hexagonal close-packed zirconium, at p = 2 GPa / GGA-PBEsol / unit-cell edge length a 3.159 Å / lattice constant c 5.094 Å / crystal density 6.880 g/cm3 / mean NN distance 3.133 Å / shortest Zr–neighbor distance in the first coordination shell 3.133 Å / longest Zr bond length in the first coordination shell 3.159 Å [experimental value: Zr (hcp, P63/mmc) at ambient pressure: density = 6.51 g/cm³ (293 K); Zr (α, hP2, P63/mmc) at ambient pressure: a = 3.232, c = 5.148 Å (298 K)]
calcium metaniobate [C2/m] / r²SCAN+rVV10 / crystal density 4.36 g/cm3 / energy above the lowest-energy combination of other phases 28 meV atom⁻¹ / cohesive energy per atom 6.79 eV per atom [experimental value: CaNb2O6 (fersmite, Pbcn): density = 4.79 g/cm³ (natural mineral, about 6 wt% rare-earth oxides and 2 wt% TiO2)]
MgHf4OsRh4 [R-3m] / GGA-PBE / crystal density 13.03 g/cm3 / energy above the lowest-energy combination of other phases 12 meV atom⁻¹ / cohesive energy per atom 6.65 eV per atom / density of states at the Fermi energy 0.52 per eV per atom
K10O(O2)4 [C2/m] / GGA-PBE / theoretical band gap 2.04 eV
BeZnAl6As8 [F-43m], (210) facet / r²SCAN / E_surf 0.80 J m-2
Cs5Pt4Tl [P-42m] / HSE / theoretical band gap 0.74 eV
tetragonal CsAuCl3 perovskite [I4/mmm] / DD-r²SCANH with spin-orbit coupling / theoretical band gap 0.93 eV
tetradymite-type Bi2Te2Se [R-3m] / PBE with spin-orbit coupling / E_inv (PBE, < 0 if inverted) -0.39 eV
Sc2ZrS4 [C2/m] / r²SCAN / formation energy per atom -2.07 eV per atom
Sr2Cu2Ga [R-3m] / PBEsol with the coupling to phonons / linear specific heat coefficient 9.29 mJ/(mol K²)
tetragonal Sr2CaWO6 / r²SCAN+rVV10 / volume 13.7 Å³/atom [experimental value: Sr2CaWO6 (P21/c): volume = 13.84 Å³/atom (293 K, diffraction)]
NaVAs [P4/nmm] / r²SCAN / maximum magnetic moment on an individual atom 1.55 μB / magnetization 0.00 T / abs((N_↑ − N_↓)/(N_↑ + N_↓)) at E_F 0.0 % / energy by which FM order is favored over the best competing order -137.6 meV per magnetic atom
Sr2Mg2Rh [P4/nmm] / r²SCAN, for the best-conducting or the mean polarisation / energy of the first plasmon for the polarisation of highest conductivity or averaged over polarisations 7.27 eV
Ti2AlC MAX phase [P63/mmc], -2% (0001) biaxial strain / CHGNet 0.3.0 (machine-learned potential) / strain energy E_s 8.039 meV atom⁻¹ / ⟨σ_∥⟩ (tension positive) -4.565 GPa
Ge4NF4Cl [Cm], sheet, 2 layers / rVV10 / cleaving energy 0.43 J m-2
alpha-rhombohedral boron, at p = 10 GPa / HSE06@PBE / theoretical minimum direct energy gap 2.065 eV [experimental value: B (amorphous): smallest direct gap = 1.38 eV (film, from spectral dependence of imaginary permittivity, optical constants)]